Within PBE, BaLi2Te2 (I4/mmm) is found to have a net magnetic moment of 0.00 μB per atom.

Within r2SCAN, Cu2PSe4 (I-42m) is found to have a volume of 22.5 Å³ per atom.

Li2ZnGeS4 (Pc) was studied in r²SCAN+rVV10, where its net magnetic moment equals 0.00 μB per atom.

Cr2ScRb4F12 (Cm) was studied in r²SCAN+U, where its net magnetic moment equals 0.00 μB per atom.

Within PBEsol, Al3InP4 (P-4m2) is found to have a lowest optical phonon at the zone centre (negative if imaginary) of 75.96 cm⁻¹, a mean lattice thermal conductivity at 300 K of 27.89 W/(m K), a lattice thermal conductivity across the c axis at 300 K of 33.40 W/(m K), a lattice thermal conductivity along the c axis at 300 K of 16.87 W/(m K) and a mean lattice thermal conductivity at 300 K with a single isotope of each element of 27.93 W/(m K).

Ga9Hf3Ge2 (P4/mmm) was studied in PBE, where its bulk modulus equals 86 GPa.

When CaCN2 (CsCl2I type, R-3m) at ambient pressure is measured, a = 3.67, c = 14.85 Å. When CaCN2 (R-3m) at ambient pressure is measured, the density is 2.29 g/cm³ (given as specific gravity). calcium cyanamide (R-3m) (at 8 GPa) was studied in PBEsol, where its lattice constant a equals 3.494 Å, its lattice constant c equals 14.70 Å, its density equals 2.568 g/cm³, its mean distance to the nearest neighbour equals 1.510 Å, its shortest distance from C to its first shell of neighbours equals 1.227 Å and its longest distance from C to its first shell of neighbours equals 1.227 Å.

NbW7 (Pm-3) was studied in PBE, where its volume equals 16.7 Å³ per atom.

Sr3Ga3Si2AsO14 (P321) was studied in PBEsol, where its density equals 4.73 g/cm³.

Within r2SCAN, MoTiC (I-4m2) (remark: without LO-TO splitting) is found to have a highest zone-center phonon frequency of 755 cm⁻¹.

calcium metaborate (C2/c) was studied in r²SCAN+rVV10, where its net magnetic moment equals 0.00 μB per atom.

Experimentally, bulk CsI3 (Pnma) has a band gap of 1.79 eV (single crystal). Within PBE0@PBE, the (010) surface plane of cesium triiodide (Pnma) (6.8 Å film) is found to have a computed band gap of 3.52 eV.

silicon containing 10^19.88 boron atoms per cm³, grown in a 10^−2.5 bar hydrogen atmosphere at 900 °C and then heat-treated at 400 °C was studied in r²SCAN (remark: an upper limit), where its log10 of the compensating charge per cm³ equals 12.

Ta3Sc4N5 (P-3m1) was studied in PBEsol, where its formation energy equals -1.64 eV per atom.

As measured, SnTe (Fm-3m) has a longitudinal speed of sound of 3.23 km/s (298 K), a transverse speed of sound of 1750 m/s, or 1.75 km/s (ultrasonic pulse echo) and a Debye temperature of 150 K (rock salt, 300 K). Within PBEsol, rock-salt SnTe (Fm-3m) is found to have a longitudinal speed of sound in a polycrystal of 3.690 km/s, a transverse speed of sound in a polycrystal of 2.175 km/s and an elastic Debye temperature of 228.8 K.

Within r2SCAN, LiRhF4 (P21/c) is found to have a net magnetic moment of 0.00 μB per atom.